Simulation summary

Q: What does HSE give for CaSn2Se3 in P-3m1?
A: The cell length a is 4.251 Å, the c lattice constant is 10.47 Å, the density is 5.211 g/cm³, the average nearest-neighbor distance ⟨dNN⟩ is 2.999 Å and the mean nearest-neighbour (NN) distance of selenium for a coordination number of 6 is 3.012 Å.

Q: What does r²SCAN give for intermetallic MgZr₂Mo in P4/mmm?
A: The cell length a is 3.440 Å, the c lattice constant is 6.971 Å, the density is 6.093 g/cm³ and the average nearest-neighbor distance ⟨dNN⟩ is 2.934 Å.

Q: What does r²SCAN give for Mg₄MnSTe₄ in I-4?
A: The cell length a is 9.902 Å, the c lattice constant is 6.278 Å, the density is 3.748 g/cm³ and the average nearest-neighbor distance ⟨dNN⟩ is 2.606 Å.

Task: estimate the r²SCAN result for a Si_Pd center in B2 PdIn (1 out of 16).
Answer: cell length a 3.278 Å, average of the 8 shortest interatomic distances from the doping site 2.898 Å and volume change per atom 0.944 %

Task: estimate the r²SCAN result for a Bi_Hg center (site 1 of 2) in cadmium mercury telluride CdHg₃Te₄ in Amm2 (1 out of 12).
Answer: cell length a 4.720 Å, cell parameter along the b axis 9.325 Å, c lattice constant 13.21 Å, average of the 4 shortest interatomic distances from the doping site 3.048 Å and volume change per atom 2.459 %

Q: What does r²SCAN give for Li2PbF6 in R3?
A: The cell length a is 5.280 Å and the c lattice constant is 13.80 Å.

Task: estimate the r²SCAN+D4 result for zincblende BAs.
Answer: cell length a 4.766 Å
Measurements on it find a = 4.777 Å.

Q: What does r²SCAN give for the lutetium titanium germanide LuTiGe in P4/nmm?
A: The cell length a is 3.991 Å, the c lattice constant is 7.466 Å, the density is 8.250 g/cm³ and the average nearest-neighbor distance ⟨dNN⟩ is 2.800 Å.
As measured, it has a = 3.992, c = 7.446 Å (powder X-ray diffraction).

Task: estimate the r²SCAN result for GaAl₃B₂P₆ in C2.
Answer: cell length a 5.105 Å, cell parameter along the b axis 15.99 Å and c lattice constant 5.106 Å

Task: estimate the HSE06+D3 result for POCl₃ in Pmn2₁.
Answer: cell length a 9.671 Å, cell parameter along the b axis 5.906 Å, density 1.702 g/cm³, average nearest-neighbor distance ⟨dNN⟩ 1.770 Å, distance from phosphorus to the closest atom in its first coordination shell 1.453 Å and distance from phosphorus to the furthest atom in its first coordination sphere 1.453 Å

Q: What does GGA-PBEsol give for LaCrOSe₂ in C2/m?
A: The cell length a is 11.61 Å, the cell parameter along the b axis is 3.849 Å and the c lattice constant is 8.219 Å.

Task: estimate the r²SCAN result for the cadmium zinc sulfide CdZnS₂ in R3m (-1.6% [0001] uniaxial strain).
Answer: cell length a 3.988 Å, c lattice constant 19.40 Å, density 4.511 g/cm³, average nearest-neighbor distance ⟨dNN⟩ 2.378 Å, distance from zinc to the closest atom in its first coordination shell 2.309 Å and distance from zinc to the furthest atom in its first coordination sphere 2.398 Å

Task: estimate the r²SCAN0 result for half-Heusler GdPdBi.
Answer: cell length a 6.703 Å
In experiments on GdPdBi (F-43m), a = 6.68 Å (single crystal, XRD on crystal facets).

Q: What does GGA-PBEsol give for the cesium silver lanthanum chloride Cs₂AgLaCl₆ in Fm-3m?
A: The cell length a is 10.82 Å, the density is 3.807 g/cm³ and the average nearest-neighbor distance ⟨dNN⟩ is 2.909 Å.

Task: estimate the GGA-PBEsol result for intermetallic FeCo₂Ni₂ in R3m (-0.75% biaxial strain parallel to (0001)).
Answer: cell length a 2.432 Å, c lattice constant 30.49 Å, density 9.288 g/cm³, average nearest-neighbor distance ⟨dNN⟩ 2.432 Å, distance from iron to the closest atom in its first coordination shell 2.432 Å and distance from iron to the furthest atom in its first coordination sphere 2.496 Å

Q: What does DFT-LDA give for TlAsSe₂ in P2₁/c?
A: The cell length a is 6.024 Å, the cell parameter along the b axis is 23.025 Å, the c lattice constant is 12.300 Å and the β angle is 110.22 degrees.